Calculated properties

When intermetallic Mg2VPt3 (P4/mmm, tetragonal) is calculated with DFT-r2SCAN, the ΔEf is -0.79 eV atom⁻¹.
We ran DFT-r2SCAN on the potassium nickel telluride K2NiTe2 (Immm, orthorhombic) and found that its electronic part of the relative permittivity (εel) is 6.76.
When Li3Ni2RuO6 (C2) is calculated with r2SCAN+U, the net magnetization is 0.00 μ_B/atom.
We ran VASP (PBEsol with hybrid band edges) on CuI containing 10^17.9 Li atoms/cm³, grown at 250 °C and anion richness 0.75 (0 = anion-poor, 1 = anion-rich) and found that its log10 of the hole concentration in cm⁻³ is 18.82, its acceptor level above the valence band maximum is 0.150 eV and its log10(compensating charge concentration [cm^-3]) is 17.1.
We ran r2SCAN+U on tin(II) tungstate (I41md, tetragonal) and found that its maximum local magnetic moment is 0.97 μB, its saturation magnetization is 0.33 T and its E(lowest non-FM order) − E(FM) is 4.7 meV per magnetic atom.
When the lanthanum cobalt silicide LaCoSi2 (Cmcm, orthorhombic) is calculated with DFT-r2SCAN, the crystal density is 5.89 g cm⁻³, the E_compound − E_competing phases is 26 meV atom⁻¹, the cohesion energy is 5.17 eV atom⁻¹ and the N(EF) is 0.54 per eV per atom.
When NiSb2O4 (P42/mbc, tetragonal) is calculated with r2SCAN+U+rVV10, the crystal density is 5.86 g cm⁻³ and the E_compound − E_competing phases is -24 meV atom⁻¹.
We ran DFT-PBEsol on the sodium uranium fluoride Na2U3F12 (P3, trigonal) and found that its mean linear thermal expansion coefficient at 300 K (full QHA, PBEsol) is 20.3 ppm/K and its fraction of the positive contribution to thermal expansion canceled by modes with negative Grüneisen parameters at 300 K (PBEsol) is 3 %.
When intermetallic NaTiIr2 (Fm-3m, cubic) (element: Ir) is calculated with DFT-r2SCAN, the average screening contribution to the Ir 4f7/2 shift is 0.16 eV.
When intermetallic TaOsZnAl (F-43m, cubic) is calculated with r2SCANh, the ΔEf is -0.40 eV atom⁻¹.
When CoMn2O5(OH) (Pmn21, orthorhombic) is calculated with r2SCAN+rVV10, the net magnetization is 0.00 μ_B/atom.
When the barium magnesium silicide BaMg2Si2 (I4/mmm, tetragonal) is calculated with r2SCAN+rVV10, the ΔEf is -0.42 eV atom⁻¹.
We ran DFT-HSE06 on KH2AsO4 (Fdd2) and found that its calculated bandgap is 6.14 eV.
When Rb3Ta2AsS11 (Cc, monoclinic) is calculated with r2SCAN+rVV10, the ΔEf is -1.00 eV atom⁻¹.
In the lab, Zr (Im-3m) shows a volume of 23.72 Å³/atom (diffraction). We ran PET-OMAD-S (machine-learned potential) on fcc zirconium and found that its volume per atom is 22.2 Å³/atom.
We ran r2SCAN+rVV10 on HfZrSe3S3 (Pm, monoclinic) and found that its crystal density is 5.69 g cm⁻³, its E_compound − E_competing phases is 14 meV atom⁻¹ and its cohesion energy is 5.08 eV atom⁻¹.